DFT results

At the LAK level, Zr2Nd2O7 (Fd-3m) shows a longitudinal acoustic velocity (vL) of 6.90 km s⁻¹, a shear wave velocity of 3.87 km s⁻¹ and a Debye temperature of 528 K. In the lab, Zr2Nd2O7 (Fd-3m) shows a Debye temperature of 514 K (pyrochlore, powder, calorimetric, heat capacity). According to SCAN, Si has a longitudinal acoustic velocity (vL) of 9.13 km s⁻¹, a shear wave velocity of 5.51 km s⁻¹ and a Debye temperature of 665 K. Experimentally, it has a longitudinal speed of sound of 9.04 km/s, a transverse speed of sound of 5.3 km/s (cubic) and a Debye temperature of 650 K (diamond). At the r2SCAN+rVV10 level, non-crystalline Si0.9B0.1O1.42N0.35 (remark: a learned potential made the glass) shows a longitudinal sound speed cL of 6.49 km s⁻¹ and a shear wave velocity of 3.81 km s⁻¹. At the rev-vdW-DF2 level, CsCl-type CsI shows a longitudinal acoustic velocity (vL) of 2.32 km s⁻¹, a shear wave velocity of 1.36 km s⁻¹ and a Debye temperature of 125 K. In experiments on CsI (Pm-3m), the longitudinal speed of sound is 2.225 km/s (CsCl type, 286 K, Hill average of single-crystal elastic constants, ultrasonic pulse), the transverse speed of sound is 1.276 km/s (CsCl type, 286 K, Hill average of single-crystal elastic constants, ultrasonic pulse) and the Debye temperature is 116.4 K (CsCl type, 286 K, from elastic constants, Hill average of single-crystal elastic constants, ultrasonic pulse). At the r2SCAN+rVV10 level, non-crystalline (B2O3)0.6(Al2O3)0.218(BaO)0.182 (remark: a learned potential made the glass) shows a longitudinal sound speed cL of 4.80 km s⁻¹ and a shear wave velocity of 2.64 km s⁻¹.